Computed values

* Ga5AlN5As [P3, No. 143]: PET-OMat-S (machine-learned potential) Hill-averaged shear modulus G_H 85.10 GPa, Young's modulus (Voigt–Reuss–Hill average) 212.1 GPa, stiffness matrix element C11 260.6 GPa, stiffness matrix element C12 84.72 GPa, stiffness matrix element C13 67.92 GPa, stiffness matrix element C33 289.3 GPa
* Sc4RuAg3 [P4/mmm, No. 123]: r2SCAN heat of formation -0.4 eV per atom
* Rh4Si3As [Pm, No. 6]: r2SCAN+rVV10 magnetic moment 0.0 μ_B/atom
* Sc6FeSn2 [P-62m]: r2SCAN number of 5p electrons per tin atom in filled states 3.5, centroid of the occupied Sn 5p PDOS (E_F = 0) -2.23 eV
* Ti4VMn5 [P4/mmm]: r2SCAN EFG V_zz (V) -0.13 ×10²¹ V/m², asymmetry parameter of the electric field gradient at V 0.00, absolute value of the nuclear quadrupole coupling constant of vanadium 0.160 MHz, highest V NQR frequency 0.034 MHz
* sodalite-type Li4Be3(AsO4)3Cl: r2SCAN computed lowest direct bandgap 5.54 eV
* Sn2PtS3Se3 [P3m1], Te substituting for Se (site 1 of 3), 1 in 12: LDA computed energy of the lowest unoccupied state relative to the highest occupied state 0.039 eV
* hexagonal perovskite Ba3CaRu2O9: r2SCAN energy above the hull (EAH) 0.0 meV per atom, cohesive energy 5.47 eV per atom, density 6.01 g/cm³
* Mo2AlRh [I4/mmm, No. 139]: MACE-MPA-0 (machine-learned potential) wavenumber of the lowest-lying optical phonon at the Brillouin zone centre (negative if imaginary) 84.89 cm^-1
* Sr2(NO3)(OH)3 [P-62m, No. 189], Sr-site Li: r2SCAN with HSE06 band edges (remark: further charges may be stable) ZPL of the conduction-band-to-defect transition (initial charge state 0) 2.84 eV, relaxation energy for electron capture in charge state 0 1.25 eV, ⟨ħω⟩ (e⁻ capture, initial q = 0) 78 meV, Huang–Rhys factor (lower bound) for electron capture in the 0 charge state 16.2, classical electron capture barrier for charge state 0 0.51 eV, luminescence peak if a centre of charge 0 captures an electron radiatively 1.59 eV
* Nb4Rh3Pt2 [C2/m, No. 12]: r2SCAN density of states at the Fermi energy including spin-orbit interaction 0.82 per eV per atom, E_coh (SOC) 6.27 eV per atom
* Y2ScIn [P4/mmm, No. 123]: r2SCAN saturation magnetic polarisation J_s 0.19 T, spin polarisation at the Fermi level 68 %
* Hg3S2Te [R3m, No. 160]: Stillinger-Weber (force field) wavenumber of the lowest-lying optical phonon at the Brillouin zone centre (negative if imaginary) 37.23 cm^-1
* Ti2CoCu [P4/mmm, No. 123], at the lattice parameters of Ti2CoAu: PBEsol+DMFT maximum PM-phase persistent d-shell moment 0.555 μ_B, largest instantaneous d-shell magnetic moment 1.676 μ_B, m*/m_band 1.585
* BaNiS2 [Cmcm, No. 63]: r2SCAN average atomic basin volume of barium from Bader analysis 26.8 Å³, average atomic basin volume of nickel from Bader analysis 14.9 Å³, average atomic basin volume of sulfur from Bader analysis 27.1 Å³
* PbTe [P63/mmc, No. 194]: GAM average volume per atom 39 Å³/atom [experiment: PbTe (Fm-3m): volume 33.90 Å³/atom (diffraction)]
* LiSeS7 [Cm, No. 8]: rVV10 heat of formation -0.3 eV per atom
* Fe3CoPd4 [C2/m, No. 12]: r2SCAN magnetic moment 1.6 μ_B/atom
* KAgCuCl5 [C2/c, No. 15]: r2SCAN+U+rVV10 magnetic moment 0.0 μ_B/atom
* Pnma PtSi(011) on I41/amd TiO2(101): r2SCAN+rVV10 (remark: this method failed a lab check: work of separation) ideal work of separation 1.27 J/m²
* Z-phase NbCrN: WC electronic density of states near the Fermi level (within about 0.2 eV) 0.387 states/eV per atom
* Na3Gd(CO3)3 [Ama2]: r2SCAN number of 5d electrons per gadolinium atom in filled states 1.2, normalized first moment of the occupied Gd 5d projected density of states about the VBM -3.73 eV, number of 4f electrons per gadolinium atom in filled states 7.1, normalized first moment of the occupied Gd 4f projected density of states about the VBM -2.71 eV, number of 2p electrons per carbon atom in filled states 1.4, normalized first moment of the occupied C 2p projected density of states about the VBM -5.85 eV
* WFe4Al [F-43m, No. 216]: r2SCAN EFG V_zz (W) 0.00 ×10²¹ V/m², EFG V_zz (Fe) -8.63 ×10²¹ V/m², asymmetry parameter of the electric field gradient at Fe 0.00, EFG V_zz (Al) 0.00 ×10²¹ V/m²
* CaAuAs [P4/nmm]: PBEsol electronic density of states near the Fermi level (within about 0.2 eV) 0.122 states/eV per atom, ΔE (vs. P-6m2 phase) 115.2 meV per atom